Computed values

crystal; space group; case; observed; method; atomic volume [A^3/atom]
C2H4N2O2; P21/c; -; volume = 9.30 Å³/atom (diffraction); HSE06+D3; 8.8
Ta0.5Y0.5B2; P6/mmm; random alloy; -; r²SCAN; 10.3
rock-salt PbSe; Fm-3m; -; volume = 28.71 Å³/atom (diffraction); r2SCANh; 29.4
Al4PtPd3Ca2; P-4m2; -; -; r²SCAN; 18.8
Ta2V0.917Ni0.083O6; P42/mnm; disordered solid solution; -; r2SCAN+U; 11.6
PdLa2Se3; Pnma; -; -; r2SCAN+rVV10; 24.8
TaLi2SbO6; R3; -; -; r²SCAN; 10.4
ScGaAl2N4; Cm; -; -; HSE; 11.6
AlAg; R-3m; -; volume = 17.18 Å³/atom (diffraction); r²SCAN; 16.5
Bi4As2S3; P-3m1; -; -; sX-LDA; 25.6
GeTe2; Pbcn; -; -; r²SCAN; 31.1
CaLaAg2; P4/mmm; -; -; r²SCAN; 26.3
MoCrMg2N4; P-3m1; m/n superlattice, m = 2, n = 2; -; GGA-PBEsol; 9.1
Zr2Sc8CdMg; I4/mmm; -0.8% (110) biaxial strain; -; HISS; 23.9
SnMgLaCa; F-43m; -; -; r²SCAN; 29.5
IrNaTe2; P-3m1; -; -; GGA-PBEsol; 24.9